DFT results

AuBa (No. 63) / r2SCAN / mean atomic volume 33.7 Å^3/atom [experimental value: AuBa (Pnma): volume = 32.83 Å³/atom (diffraction)]
MoSi2O7 (Cc) / r²SCAN+U / mean atomic volume 15.3 Å^3/atom
Ag4CuAu4 (No. 121) / HSE06 / mean atomic volume 18.3 Å^3/atom
SrFe12O19 (P63/mmc) / r²SCAN+U / mean atomic volume 10.9 Å^3/atom [experimental value: volume = 10.39 Å³/atom (diffraction)]
InCu5 (No. 123) / r2SCAN / mean atomic volume 13.1 Å^3/atom
VSe (No. 194), (0001) plane strained biaxially by +2% / r2SCAN (remark: not the ground state) / mean atomic volume 19.8 Å^3/atom [experimental value: unstrained VSe (P63/mmc): volume = 16.59 Å³/atom (diffraction)]
Pb2NiBa (No. 63), +0.5% [100] uniaxial strain / PET-MAD-S 1.6 (machine-learned potential) / mean atomic volume 28.4 Å^3/atom
LaPdCuZn (R3m) / r2SCAN / mean atomic volume 20.1 Å^3/atom
Pt5RuSc6 (No. 65) / r2SCAN / mean atomic volume 17.4 Å^3/atom
BiHgSrNa (No. 216), (001) plane strained biaxially by -4.5% / HSE06 / mean atomic volume 29.2 Å^3/atom
Na6Si3OS8 (No. 14) / PBE0 / mean atomic volume 22.3 Å^3/atom
zinc-blende InN, +1% [110] uniaxial strain / r2SCAN / mean atomic volume 15.7 Å^3/atom [experimental value: unstrained InN (P63mc): volume = 15.39 Å³/atom (diffraction)]
AlPt3Hf (No. 12) / r2SCAN / mean atomic volume 16.4 Å^3/atom
SnZrS4 (No. 164), (1+1) SL / PET-OMat-S+D3(BJ) (machine-learned potential) / mean atomic volume 22.2 Å^3/atom
GaZnVHf (No. 22) / PET-OMat-S (machine-learned potential) / mean atomic volume 16.0 Å^3/atom
URb2I4F2 (No. 12) / r²SCAN+U / mean atomic volume 39.5 Å^3/atom